1. 6H-SiC(0001) contacted by Ti₃Pt₅: r2SCAN interface energy 1.65 J/m²
2. CoPtTe4 [C2/m]: r2SCAN+rVV10 resistivity times mean free path along worst axis 38.1 ×10⁻¹⁶ Ω m²
3. YOs4P12 [Im-3]: r2SCAN mean Bader charge (Y) 1.92 e, mean Bader charge (Os) 0.01 e, mean Bader charge (P) -0.16 e
4. HfTiSi₂ [No. 26]: r2SCAN resistivity times mean free path along worst axis 35.7 ×10⁻¹⁶ Ω m²
5. amorphous W64Ta36: r2SCAN (remark: a learned potential made the glass; some cells are partly ordered; this method failed its lab check) total thermal conductivity (100 K) 2.24 W/(m K), total thermal conductivity (150 K) 3.17 W/(m K), total thermal conductivity (200 K) 4.05 W/(m K), total thermal conductivity (250 K) 4.92 W/(m K), total thermal conductivity (400 K) 7.53 W/(m K), total thermal conductivity (500 K) 9.30 W/(m K)
6. Ag2Te2S [P-1], Bi substituting for Te (next to 3 Ag and 1 Te), 1 in 12: r2SCAN+D3(BJ) substitution energy 0.34 eV
7. Rb₂PbSb₂ [No. 72], fixed Cs₂PbSb₂ cell: PET-OMat-S (machine-learned potential) (remark: without LO-TO splitting) top optical phonon 126 cm⁻¹
8. B₂PAs [No. 115], under 4 GPa pressure: PBEsol lowest optical phonon at the zone centre (negative if imaginary) 244.4 cm⁻¹, mean lattice thermal conductivity at 300 K 457.1 W/(m K), lattice thermal conductivity across the c axis at 300 K 490.7 W/(m K), lattice thermal conductivity along the c axis at 300 K 390.1 W/(m K), mean lattice thermal conductivity at 300 K with a single isotope of each element 497.0 W/(m K)
9. Cu₃Fe(PO₄)₄ [No. 6]: r2SCAN+U magnetisation 0.21 T, spin polarisation at Fermi level -15 %
10. FeAsSe [No. 14]: r2SCAN gap slope with pressure 9.6 meV/GPa, computed gap slope with log volume -1.30 eV, computed least direct gap slope with log volume -1.28 eV, hydrostatic bulk modulus 135 GPa
11. CoTeI [No. 59], two-dimensional (2D) nanosheet, 1-layer: MACE-MPA-0 (machine-learned potential) (remark: doubtful: it includes the strain energy of another functional's geometry) energy of formation -0.25 eV per atom
12. a-Sc₂O₃, Cl in an interstitial position (Clᵢ): HSE06 (remark: this method failed its lab check; a learned potential made the glass) standard deviation over sites of the transition level above valence band (+1/0) 0.24 eV, standard deviation over sites of the transition level above valence band (0/-1) 0.32 eV, standard deviation over sites of the transition level above valence band (+1/-1) 0.24 eV
13. MgCd2Sc6Ga3 [C2/m]: PBEsol lowest optical phonon at the zone centre (negative if imaginary) 40.25 cm⁻¹
14. Sc2MgZr5 [Amm2]: r2SCAN resistivity times mean free path along worst axis 26.0 ×10⁻¹⁶ Ω m², spin polarisation of current 4 %
15. Ca₅Rh₂Au [No. 140]: r2SCAN elastic constant (C11) 70.3 GPa, elastic constant (C12) 32.7 GPa, elastic constant (C13) 32.8 GPa, elastic constant (C33) 45.0 GPa, elastic constant (C44) 18.7 GPa, elastic constant (C66) 24.5 GPa
16. film of cubic CaS(100) on monoclinic Ga₂Se₃(010), lattice match 2: r2SCAN+rVV10 work of separation 0.407 J/m², shortest distance across 2.37 Å, interface dipole -1.07 eV
17. α-germanium monotelluride, C substitutional on Te (CTe): DD-RSH-CAM (remark: further charges may be stable) transition level above valence band (0/-1) 0.00 eV, transition level below conduction band (0/-1) 0.56 eV, transition level above valence band (-1/-2) 0.00 eV, transition level below conduction band (-1/-2) 0.56 eV
18. Cs₅PtBi₂ [No. 166]: r2SCAN+rVV10 nearest neighbours (Pt–Bi) 2.66 Å, nearest neighbours (Cs–Pt) 3.76 Å, nearest neighbours (Cs–Bi) 3.78 Å, nearest neighbours (Cs–Cs) 3.94 Å
19. BaPd₂O₃ [No. 141]: r2SCAN electrons per atom (filled shells, Ba 5p) 5.9, band centre from the valence band top (filled shells, Ba 5p) -12.08 eV, electrons per atom (filled shells, Pd 4d) 8.6, band centre from the valence band top (filled shells, Pd 4d) -2.41 eV, electrons per atom (filled shells, O 2p) 5.0, band centre from the valence band top (filled shells, O 2p) -3.66 eV
20. Ta₂PdAl₃ [No. 194]: r2SCAN mean interband ε2 from 800 to 2500 nm 40
21. defect chalcopyrite HgIn₂Te₄: HSE06 computed band gap 1.30 eV [expt.: band gap 0.86 eV]
22. Ca₂VAsO₇ [No. 8], +1% uniaxial strain parallel to [100]: HSE06+BSE binding energy of the lowest direct exciton 2.577 eV, energy of the lowest bright exciton 3.450 eV, refractive index at 589 nm with excitons 1.871
23. sodium iodate (NaIO₃) [No. 62]: r2SCAN mean Bader charge (Na) 0.89 e, mean Bader charge (I) 2.64 e, mean Bader charge (O) -1.18 e
24. Na₂Sb₄O₇ [No. 15]: r2SCAN electron density of states mass 1.8 m_e, effective density of conduction states at 300 K 5.9e+19 per cm³, distance to the next conduction band 0.00 eV, hole mass 2.1 m_e, hole density of states mass 2.7 m_e, effective density of valence states at 300 K 1.1e+20 per cm³